DFT results

Ca4Nb2O9 (P21/c), Ti on Nb's site, site 4e at 0.33 0.51 0.16 by HSE06 hybrid DFT → (2+/+) charge transition level above the VBM 0.90 eV, (2+/+) charge transition level below the CBM 4.05 eV, (+/−) charge transition level above the VBM 1.43 eV, (+/−) charge transition level below the CBM 3.52 eV
CaAl$_2$O(BO$_3$)$_2$ (R$\bar{3}$c), vacancy on the O sublattice (VO), Wyckoff site 6a, (x, y, z) = (0, 0, 0.25), atomic chemical potentials minimizing the defect formation energy by r2SCAN with HSE06 band edges (remark: further charges may be stable) → formation energy with the Fermi level at midgap 1.51 eV
CuInS2 (P3m1) by HSEsol → volume 18.8 Å³/atom [experiment: CuInS2 (I-42d): volume = 21.22 Å³/atom (diffraction)]
LaPt$_2$Al$_5$ (Immm) by r2SCAN meta-GGA → formation energy from the elements -0.97 eV/atom
Rb3Tl2Br5 (C2/m) by r2SCAN+rVV10 → electron DOS mass m$_{de}$ 2.2 m_e, effective density of states at the conduction band edge at 300 K 8.2e+19 per cm³, energy separation between the two lowest conduction bands 0.53 eV, hole effective mass 4.1 m_e, m*$_{DOS}$,h 5.8 m_e, effective density of states at the valence band edge at 300 K 3.5e+20 per cm³
RhPdNi2Sn2 (P4mm) by r2SCAN meta-GGA → theoretical bandgap energy 0.00 eV
Li$_5$Cu$_3$Ti$_4$O$_{12}$ (C2/m) by r2SCAN+U → formation energy from the elements -2.53 eV/atom
dicopper sulfate (Fddd), electron transport by r2SCAN + SOC → S (600 K, doping 1e+18 cm⁻³) -573 uV/K, S (600 K, doping 1e+19 cm⁻³) -376 uV/K, S (600 K, doping 1e+20 cm⁻³) -188 uV/K, S (600 K, doping 1e+21 cm⁻³) -55 uV/K
barium ferroniobate (P$\bar{3}$m1) by r2SCAN+U → B/G 1.94, longitudinal speed of sound 6.23 km s⁻¹, sound velocity v$_T$ (shear mode) 3.45 km s⁻¹, average speed of sound 3.84 km s⁻¹, Debye temperature T$_D$ 476 K, glass limit of κ$_{lat}$ 1.3 W m⁻¹ K⁻¹
aluminium trifluoride (Pm$\bar{3}$m), electron transport by r2SCAN + SOC → S (900 K, doping 1e+18 cm⁻³) -563 uV/K, S (900 K, doping 1e+19 cm⁻³) -366 uV/K, S (900 K, doping 1e+20 cm⁻³) -180 uV/K
BaPd(SO4)2 (C2/m), electrons by r2SCAN + SOC → S (900 K, doping 1e+18 cm⁻³) -776 uV/K, S (900 K, doping 1e+19 cm⁻³) -583 uV/K, S (900 K, doping 1e+20 cm⁻³) -384 uV/K, S (900 K, doping 1e+21 cm⁻³) -178 uV/K
LaYO$_2$ (R$\bar{3}$m) by DFT (PBEsol) → volume 20.3 Å³/atom
ordered Mg$_{0.5}$Hg$_{0.5}$As$_4$ (P2$_1$), temperature: 300 by r2SCAN meta-GGA → lattice thermal conductivity along the most conductive direction at 300 K (BTE, r2SCAN) 0.68 W m⁻¹ K⁻¹, direction-averaged phonon thermal conductivity of the isotopically pure crystal at 300 K from the Boltzmann transport equation with r2SCAN 0.62 W m⁻¹ K⁻¹, τ$_{4ph}$⁻¹/τ$_{tot}$⁻¹ for heat-carrying modes (r2SCAN-BTE, T = 300 K) 19.1 %, phonon mean-free-path at a normalised accumulated thermal conductivity of 0.5 at 300 K (Peierls–Boltzmann equation, r²SCAN) 11.0 nm, BTE-calculated LTC along the a axis at 300 K using r2SCAN 0.68 W m⁻¹ K⁻¹, κ$_{lat}$,b (300 K, BTE, r2SCAN) 0.53 W m⁻¹ K⁻¹
NiFeO$_2$(OH)$_2$ (Cc) by r2SCAN+U → calculated density 4.73 g/cm3, energy relative to the most stable decomposition products 42 meV per atom
A15 trimolybdenum silicide by r2SCAN meta-GGA → formation energy from the elements -0.33 eV/atom [experiment: formation enthalpy = -125.2 kJ/mol (single crystal, 298 K)]
AgTeSe$_2$ (I4mm) by r2SCAN meta-GGA → DOS(E$_F$) (with SOC) 0.27 per eV per atom
HfC/ZnSe(001) by r2SCAN with HSE06 band edges (remark: this method failed a lab check: a barrier's change between two contacts on one III–V crystal; this method failed a lab check: a barrier's change between two nitrides or other such compounds on Si or Ge) → Schottky barrier to the conduction band 0.667 eV, Schottky barrier to the valence band 1.62 eV
CuBiO$_2$ (C2/m) by PBEsol0 → volume 16.8 Å³/atom
CsNaMnBr$_4$ (P2$_1$/m) by HSE06 hybrid DFT → theoretical minimum direct energy gap 4.74 eV
Nb$_5$VRu$_4$ (P4/mmm) by r2SCAN meta-GGA → DOS at E$_F$ 0.96 per eV per atom
VFe$_6$Sn (P4/mmm) by r2SCAN meta-GGA → volume 12.9 Å³/atom
Na3LaBi2S6 (C2/m) by r2SCAN meta-GGA → K$_0$ 43 GPa
CaSnO3 (Pnma), electrons by r2SCAN + SOC → maximum PF/τ at 300 K 2.7 ×10¹⁰ W/(m K² s), maximum PF/τ at 600 K 7.4 ×10¹⁰ W/(m K² s), maximum PF/τ at 900 K 13 ×10¹⁰ W/(m K² s)
Ti6SiC4 (Cmcm) by r2SCAN meta-GGA → second-largest principal plasma energy ħω_p as a fraction of the largest 0.74, integrated solar absorptance A$_{sol}$ of an optically flat surface 49 %, visible light transmission (VLT) at 10 nm film thickness 22 %, LSPR quality factor −ε′/ε″ (λ = 633 nm) 0.00, optical reflectivity at a wavelength of 633 nm 51 %, difference in %R between polarizations (λ = 633 nm) 3 points
α-quartz silicon(IV) oxide, K interstitial ($\mathrm{K_{i}}$) by HSE06 hybrid DFT (remark: the host may rearrange around K_i(-1)) → metastable (0/−) charge transition level above the VBM 5.69 eV, metastable (0/−) charge transition level below the CBM 2.09 eV
SrScAl$_4$ (F$\bar{4}$3m) by r2SCAN meta-GGA → R at λ = 450 nm 59 %, R at λ = 550 nm 63 %, R at λ = 633 nm 58 %, R at λ = 650 nm 57 %
CaMnSi2O6 (C2/c) by r2SCAN+U → K$_0$ 107 GPa [experiment: bulk modulus = 97.3 GPa (single crystal, high-pressure single-crystal X-ray diffraction)]
BaScS2F (P4/mmm) by r2SCAN meta-GGA → Ba RMS displacement per axis at 298 K 0.110 angstrom, Sc RMS displacement per axis at 298 K 0.076 angstrom, S RMS displacement per axis at 298 K 0.096 angstrom, F RMS displacement per axis at 298 K 0.128 angstrom
bilayer with Mo$_{0.25}$W$_{0.75}$Se$_2$ on top of WSSe by r2SCAN+rVV10 with HSE06 band edges → electron barrier from WSSe into Mo$_{0.25}$W$_{0.75}$Se$_2$ -0.265 eV
RbLiMgSe$_2$ (I$\bar{4}$m2) by DFT (PBEsol) → lowest q = 0 optical phonon frequency ν$_{opt}$ (minus sign if imaginary) 54.10 cm^-1, ε$_∞$ (isotropic average) 4.342, mean phonon thermal conductivity κ$_{ph}$ at a temperature of 300 K 1.447 W m⁻¹ K⁻¹, κ$_L$ perpendicular to c at 300 K 1.797 W m⁻¹ K⁻¹, c-axis component of the lattice thermal conductivity tensor at 300 K 0.749 W m⁻¹ K⁻¹, orientation-averaged phonon thermal conductivity at 300 K for isotopically pure material 1.489 W m⁻¹ K⁻¹
YCoIn$_5$ (P4/mmm) by r2SCAN meta-GGA → magnetic moment 0.00 μ_B/atom
Ba$_2$Pt$_3$CuSb$_4$ (P$\bar{4}$m2) by r2SCAN meta-GGA → zz component of the Ba electric-field-gradient tensor in its principal axis system -2.63 ×10²¹ V/m², η of the EFG at Ba 0.70, size of the Ba NMR quadrupolar coupling C$_Q$ 15.0 MHz, highest ν$_{NQR}$(Ba) 8.08 MHz, zz component of the Cu electric-field-gradient tensor in its principal axis system -0.52 ×10²¹ V/m², η of the EFG at Cu 0.00